Atomic electron affinity
- lutetium: 23 kJ/mol
- platinum: 205 kJ/mol
- sodium: 53 kJ/mol
- bromine: 325 kJ/mol
- barium: 14 kJ/mol
- chlorine: 349 kJ/mol
- calcium: 2.4 kJ/mol
- terbium: 13 kJ/mol
- gallium: 29 kJ/mol
- carbon: 122 kJ/mol